First-principles data

Task: estimate the r2SCAN result for CaLaAu2 (Fm-3m).
Answer: calculated energy gap 0.0 eV

Task: estimate the HSE06 result for NaTe3 (P-3c1).
Answer: calculated energy gap 0.9 eV

Task: estimate the LDA result for AgBaAs (P-6m2).
Answer: calculated energy gap 0.0 eV

Q: What does HSE06 give for CeAc2PaN4 (P2/m)?
A: The calculated energy gap is 0.0 eV.

Q: What does HSE06+D3 give for RhC2O5 (Pca2_1)?
A: The calculated energy gap is 2.6 eV.

Task: estimate the r2SCAN+rVV10 result for Cu2SiS3 (Cmc2_1).
Answer: calculated energy gap 1.5 eV
In the lab, Cu2SiS3 (Cc) shows a band gap of 2.56 eV (powder).

Q: What does DD-RSH-CAM give for Sc2TiO5 (Cmc2_1)?
A: The calculated energy gap is 6.6 eV.

Q: What does r2SCAN give for CaIrZnGa (C2/m)?
A: The calculated energy gap is 0.0 eV.

Task: estimate the HSE06+D3(BJ) result for Sn2ZrSe6 (R-3).
Answer: calculated energy gap 0.6 eV

Q: What does HSE06 give for gunningite (ZnSO4·H2O)?
A: The calculated energy gap is 6.6 eV.

Task: estimate the HSE06 result for Na2CrPuS4 (P2/m).
Answer: calculated energy gap 0.8 eV

Q: What does HSE06+D3(BJ) give for As4SO7 (P-1) (under 3 GPa)?
A: The calculated energy gap is 3.8 eV.

Task: estimate the HSE06 result for paraelectric SbSI.
Answer: calculated energy gap 2.3 eV
In experiments on it, the band gap is 1.88 eV.

Task: estimate the HSE06 result for ordered Ag2Se0.5S0.5 (I4_1md).
Answer: calculated energy gap 0.9 eV

Task: estimate the LDA result for a nanosheet of Bi2Te3-type In2Te3 (3 monolayers).
Answer: calculated energy gap 0.0 eV
When bulk In2Te3 (sphalerite, high-temperature, F-43m) is measured, the band gap is 1.0 eV (298 K, approximate).

Q: What does r2SCAN+SOC give for SrMnSb2 (P4/nmm)?
A: The calculated energy gap is 0.0 eV.

Task: estimate the rev-vdW-DF2 result for WMo2Se6 (P-6m2).
Answer: calculated energy gap 0.9 eV

Task: estimate the AM05 result for KLiPdCl6 (P312) (-1.6% (11-20) biaxial strain).
Answer: calculated energy gap 1.5 eV

Q: What does HSE06 give for K2Fe4Cm2O11 (Cmmm)?
A: The calculated energy gap is 0.0 eV.

Task: estimate the DD-PBE0+SOC result for LiAsF6 (C2/m).
Answer: calculated energy gap 12.6 eV

Task: estimate the HSEsol result for Tl2O3 (Ia-3).
Answer: calculated energy gap 0.3 eV
Experiment gives Tl2O3 (Ia-3) a band gap of 1.4 eV (degenerate n-type).

Task: estimate the r2SCAN result for Ni6GeSi2 (P-62m).
Answer: calculated energy gap 0.0 eV

Q: What does HSE06 give for C10H9NO6 (P-1)?
A: The calculated energy gap is 4.2 eV.

Task: estimate the r2SCAN result for SrCu4Sn (F-43m).
Answer: calculated energy gap 0.2 eV